Computed values

DFT (r2SCAN) predicts that Au7Zn3Ga [C2/m] has a mean atomic volume of 17.5 A^3/atom.
r2SCAN+U gives Cu(VO)2(PO4)2 [P21/c, no. 14] a mean atomic volume of 11.4 A^3/atom.
DFT (r2SCAN) gives TiNbCu2Si4 [P4mm, no. 99] a mean atomic volume of 13.8 A^3/atom.
r2SCAN+D3(BJ) predicts that ordered Sn0.75Ge0.25S0.5Se1.5 [P3m1, no. 156] has a mean atomic volume of 24.6 A^3/atom.
hybrid DFT (HSE06) predicts that Sr3Ge2O7 [I4/mmm, no. 139] has a mean atomic volume of 12.1 A^3/atom.
r2SCAN+rVV10 predicts that C20H14N6PdS4 [P-1, no. 2] has a mean atomic volume of 11.4 A^3/atom. Experiment gives C20H14N6PdS4 (P-1) a volume of 12.25 Å³/atom (293 K, diffraction).
DFT (r2SCAN) predicts that Nb16N17 [Pmm2, no. 25] has a mean atomic volume of 11.0 A^3/atom.
DFT (r2SCAN) gives W2IrRh3Al2 [Amm2, no. 38] a mean atomic volume of 13.9 A^3/atom.
r2SCAN+D3(BJ) gives 1T-SiTe2 (+2% uniaxial strain along [11-20]) a mean atomic volume of 27.9 A^3/atom.
PET-OMAD-S (machine-learned potential) gives Ag2Cu4Ir [Imm2, no. 44] a mean atomic volume of 13.3 A^3/atom.
DFT (PBEsol) predicts that NiAs-type MgTe [P63/mmc] has a mean atomic volume of 25.8 A^3/atom. Experimentally, MgTe (P63mc) has a volume of 33.00 Å³/atom (diffraction).
r2SCAN+rVV10 predicts that KCu2ICl2 [P21/m, no. 11] has a mean atomic volume of 24.4 A^3/atom.
DFT (r2SCAN) gives BaPd3Ga2 [P6/mmm, no. 191] a mean atomic volume of 19.3 A^3/atom.
DFT (r2SCAN) gives a random solid solution of BaSrZnWO6 [Fm-3m, no. 225] (remark: The cell didn't keep the structure that is given, since the atoms of one kind of site moved 0.11 Å together, so its values are those of a distorted form) a mean atomic volume of 13.0 A^3/atom.
DFT (r2SCAN) predicts that PdCu2 [I4/mmm] has a mean atomic volume of 12.6 A^3/atom.
DFT (r2SCAN) gives SrCoGe2 [Cmcm, no. 63] a mean atomic volume of 19.4 A^3/atom.
hybrid DFT (HSE06) predicts that TlRhF6 [R-3, no. 148] has a mean atomic volume of 14.2 A^3/atom.
r2SCAN+rVV10 gives FrNaS [P4/nmm] a mean atomic volume of 30.6 A^3/atom.
DFT (PBEsol) predicts that Mg4ZnCd3Hg4 [P-43m, no. 215] has a mean atomic volume of 23.1 A^3/atom.
DFT (r2SCAN) predicts that La11V4O26 [P-1, no. 2] has a mean atomic volume of 16.0 A^3/atom.
DFT (r2SCAN) gives Y3Li4Ge4 [Immm, no. 71] a mean atomic volume of 18.7 A^3/atom.
DFT (r2SCAN) predicts that YMg5Pt [Cmcm, no. 63] has a mean atomic volume of 21.9 A^3/atom.
r2SCAN+rVV10 gives Au4CuGa [Cmmm, no. 65] a mean atomic volume of 15.9 A^3/atom.
r2SCAN+U gives Ni2HfO5 [P21/c, no. 14] a mean atomic volume of 10.6 A^3/atom.